Computed values

Cd5ZnS3Se3 (P3m1), -1% biaxial strain in the (0001) plane | r2SCAN | atomic volume: 25.8 Å³ per atom
monoclinic CdVAsO6 (Cm) | r2SCAN+rVV10 | atomic volume: 11.8 Å³ per atom
tetragonal Ta9O21(PO4) (I-4) | r2SCAN | atomic volume: 13.3 Å³ per atom
cubic Cs3TaSe4 (I-43m) | HSEsol | atomic volume: 39.8 Å³ per atom
tetragonal VMo2P (P42/mmc) | r2SCAN | atomic volume: 13.6 Å³ per atom
Li2GeTeO6 (R3) | HSE06 | atomic volume: 9.3 Å³ per atom
4H-germanium, initial space group P63/mmc | PET-OMAD-S (machine-learned potential) | atomic volume: 22.8 Å³ per atom; vs measured: Ge (Fd-3m): volume 22.64 Å³/atom (298 K, diffraction)
ZB gallium monoarsenide, pressure: 4 GPa | PBE | atomic volume: 22.7 Å³ per atom; vs measured: GaAs (F-43m) at ambient pressure: volume 22.59 Å³/atom (diffraction)